Simulation summary

crystal & space group & system & theory & remark & result & lab value \\
\hline
tetragonal Ba3SrTi4O12 & I4mm & - & r2SCAN & - & average volume per atom 12.7 Å3/atom & - \\
trigonal GeSi10C5 & P3m1 & at 4 GPa & HSE06 & - & D(E) averaged from about 0.4 eV below to about 0.4 eV above E_F 0.185 states/eV per atom & - \\
tetragonal Ag2CdSiTe4 & I-42m & - & r2SCAN+rVV10 & - & m_h (∥ ab) 0.52 m_e; hole effective mass along the c axis 0.51 m_e & - \\
monoclinic Na3PaSn2Se6 & C2/m & - & r2SCAN+rVV10 & - & m_e* (DOS) 21 m_e; effective density of states at the conduction band edge at room temperature 2.4e+21 cm⁻³; ΔE to next CB 0.08 eV; hole effective mass 0.72 m_e; m*_DOS,h 2.6 m_e; effective DOS N_v (T = 300 K) 1e+20 cm⁻³ & - \\
monoclinic PtCu4Si & C2/m & - & r2SCAN & - & imaginary dielectric function ε_2 (interband only) at 0.5 eV 74; imaginary dielectric function ε_2 (interband only) at 0.75 eV 48; imaginary dielectric function ε_2 (interband only) at 1 eV 37; imaginary dielectric function ε_2 (interband only) at 1.25 eV 26; imaginary dielectric function ε_2 (interband only) at 1.5 eV 17; imaginary dielectric function ε_2 (interband only) at 2 eV 12 & - \\
triclinic CsSbH2Br8 & P-1 & - & r2SCAN+rVV10 shifted to the HSE06 gap & - & calculated offset of the absorption onset above the band gap 0.00 eV; energy at which direct absorption first reaches 10 per micrometre 2.50 eV; α_direct at λ = 589 nm 2.0 per μm; maximum theoretical PV efficiency for a 0.5-micrometer-thick absorber (direct absorption only) 21.7 % & - \\
orthorhombic Zn4S3Se & Amm2 & - & PBEsol & - & calculated minimum direct band gap 1.686 eV & - \\
cubic Ni9S8 & Fm-3m & - & r2SCAN & - & optical dielectric constant (real part, 633 nm) -0.77; dielectric loss factor ε″ at 633 nm wavelength 17 & - \\
hexagonal MoB2Te4 & P-6m2 & (10-14) facet & r2SCAN+rVV10 & may be polar & γ_surf 0.74 J m-2 & - \\
AlAs0.875P0.125/GaAs0.8125P0.1875 on GaAs(001) & - & - & HSE06 + SOC & - & ΔE_c (second layer relative to the first layer) 0.061 eV; ΔE_v (first layer relative to the second layer) -0.575 eV; calculated band gap E_g of the first layer 1.974 eV; calculated band gap E_g of the second layer 1.459 eV & - \\
α-CuAlCl4 & - & electron transport & r2SCAN + SOC & - & Seebeck coefficient S at T = 900 K and doping concentration 1e+18 cm⁻³ -526 μV K⁻¹; Seebeck coefficient S at T = 900 K and doping concentration 1e+19 cm⁻³ -330 μV K⁻¹; Seebeck coefficient S at T = 900 K and doping concentration 1e+20 cm⁻³ -151 μV K⁻¹ & - \\
monoclinic AgSbSO2F6 & P21/c & - & r2SCAN shifted to the HSE06 gap & - & energy at which direct absorption first reaches 1 per micrometre 4.35 eV; calculated offset of the absorption onset above the band gap 0.06 eV; energy at which direct absorption first reaches 10 per micrometre 4.72 eV; α_direct at λ = 589 nm 0.00 per μm; maximum theoretical PV efficiency for a 0.5-micrometer-thick absorber (direct absorption only) 0.0 % & - \\
RhTe & P21/c & - & r2SCAN & - & bulk modulus K 110 GPa & - \\
monoclinic C6H6S6 & P21/c & - & r2SCAN+rVV10 shifted to the HSE06 gap & - & energy at which direct absorption first reaches 1 per micrometre 3.34 eV; calculated offset of the absorption onset above the band gap 0.00 eV; energy at which direct absorption first reaches 10 per micrometre 3.83 eV; α_direct at λ = 589 nm 0.00 per μm; maximum theoretical PV efficiency for a 0.5-micrometer-thick absorber (direct absorption only) 2.0 % & - \\
tetragonal Ca4BiSbS & I4mm & - & r2SCAN+rVV10 & - & ratio of bulk to shear moduli (K/G) 1.60; longitudinal elastic wave velocity (v_l) 4.42 km s⁻¹; transverse sound velocity 2.58 km s⁻¹; average elastic wave velocity v_m 2.86 km s⁻¹; Θ_D 271 K; amorphous limit of the lattice thermal conductivity 0.54 W/m-K & - \\
YZrSb & I4/mmm & Pb substituting for Sb, 1 in 10 & r2SCAN & - & a 4.284 angstrom; c 16.68 angstrom; average bond length at the dopant site (9 nearest neighbors) 3.129 angstrom; volumetric strain based on volume per atom 0.497 % & - \\
monoclinic C7H7NO6Zn & C2/c & - & r2SCAN+rVV10 & - & N RMS displacement per axis at 0 K 0.059 angstrom; H RMS displacement per axis at 0 K 0.133 angstrom; Zn RMS displacement per axis at 0 K 0.048 angstrom; C RMS displacement per axis at 0 K 0.059 angstrom; O RMS displacement per axis at 0 K 0.071 angstrom & - \\
CsBiNb2O7 & Pmc21 & - & r2SCAN & - & occupation n_5p per Cs atom 6.0; Cs 5p-band center vs. VBM (occupied states) -6.30 eV; occupation n_6s per Bi atom 1.8; Bi 6s-band center vs. VBM (occupied states) -7.64 eV; occupation n_6p per Bi atom 1.3; Bi 6p-band center vs. VBM (occupied states) -3.23 eV & - \\
Mg2SeS & R-3m & S on Se's site, in the growth that favours it most & r2SCAN with HSE06 band edges & - & ΔH_f (E_F = E_VBM + E_g/2) 0.08 eV & - \\
a-W–O (25 at.% W and 75 at.% O) & - & holes trapped by the film itself, mean across sites & HSE06 & this method failed its lab check; a learned potential made the glass & Hubbard correlation energy U_eff of the center with charge +1 -0.98 eV & - \\
orthorhombic CsRb2OCl & Amm2 & - & r2SCAN+rVV10 shifted to the HSE06 gap & - & refractive index n (λ → ∞) 1.68; ion-clamped dielectric constant 2.81; real refractive index (589 nm) 1.76; Δn (long-wavelength limit) 0.057; birefringence at a wavelength of 589 nm 0.047; energy at which direct absorption first reaches 1 per micrometre 2.08 eV & - \\
orthorhombic Sc2HfP2 & Immm & - & PBEsol & - & formation energy from the elements -1.11 eV per atom & - \\
C15H16O2S & P-1 & - & HSE06 & - & calculated direct gap E_g^dir 2.91 eV; calculated E_g^SOC 2.85 eV & - \\
orthorhombic C2H8Br2N2Zn & Ima2 & - & r2SCAN+rVV10 & - & formation energy from the elements -0.45 eV per atom & - \\
tetragonal PtS & - & (001) plane strained biaxially by -0.75% & PBEsol & without LO-TO splitting & highest-frequency Γ mode without LO–TO splitting 479 1/cm & - \\
rhombohedral CsLiGa2H8 & R-3 & - & r2SCAN + SOC & - & E_g (r2SCAN+SOC) 5.46 eV & - \\
trigonal Bi4GeTe7 & P-3m1 & - & PBE+D3 & - & calculated direct gap E_g^dir 0.38 eV & band gap = 0.22 eV (0 K, intrinsic conductivity against temperature) \\
rhombohedral La8As3NS3 & R-3m & - & r2SCAN+rVV10 & - & magnetization M 0.09 μ_B/atom & - \\
monoclinic ZrSe3 & P21/m & - & PBEsol & - & formation energy from the elements -1.09 eV per atom & - \\
Mn3O2F4 & P21/c & - & r2SCAN+U & - & volumetric mass density 4.36 g/cm^3 & - \\
tetragonal Hf2TiPt4Sb4 & I-42m & - & HSE06 & - & calculated VBM–CBM gap 1.15 eV & - \\
Gd3InO6 & R-3 & - & r2SCAN shifted to the HSE06 gap & - & energy at which direct absorption first reaches 1 per micrometre 5.22 eV; calculated offset of the absorption onset above the band gap 0.25 eV; energy at which direct absorption first reaches 10 per micrometre 6.08 eV; α_direct at λ = 589 nm 0.00 per μm; maximum theoretical PV efficiency for a 0.5-micrometer-thick absorber (direct absorption only) 0.0 % & - \\